| Compound | Space group | Case | Functional | V/N [Å3/atom] | experiment |
|---|---|---|---|---|---|
| Ni8N | Fm-3m | +1.5% uniaxial strain along [001] | DFT-PBEsol | 10.1 | - |
| BaSrRhO4 | I4mm | - | DFT-r2SCAN | 14.4 | - |
| BaTeWO6 | P3 | - | DFT-PBEsol | 16.1 | - |
| MgSc2O | R-3m | - | DFT-HSE06 | 17.2 | - |
| Sc2Zn3Ga | Fmmm | - | DFT-r2SCAN | 17.2 | - |
| FePt2Ni | P4/mmm | +1.5% biaxial strain in the (001) plane | DFT-PBEsol | 13.3 | - |
| RuPtPdCu | F-43m | - | MACE-MPA-0 (machine-learned potential) | 14.7 | - |
| C5FeS5 | C2/c | - | r²SCAN+rVV10 | 22.5 | - |
| C2H4N12 | P21/c | - | r²SCAN+rVV10 | 10.4 | volume 10.91 Å³/atom (153 K, diffraction) |
| WMo3S6Se2 | Imm2 | at 0.5 GPa | PET-MAD-S 1.6+D3(BJ) (machine-learned potential) | 18.3 | - |
| Ta3AlC2 MAX phase | - | +0.5% uniaxial strain along [1-100] | DFT-HSE06 | 13.2 | unstrained Ta3AlC2 (P63/mmc): volume 13.32 Å³/atom (293 K, diffraction) |
| Ni3Sb | Pmmn | - | revTPSS | 12.4 | volume 13.02 Å³/atom (diffraction) |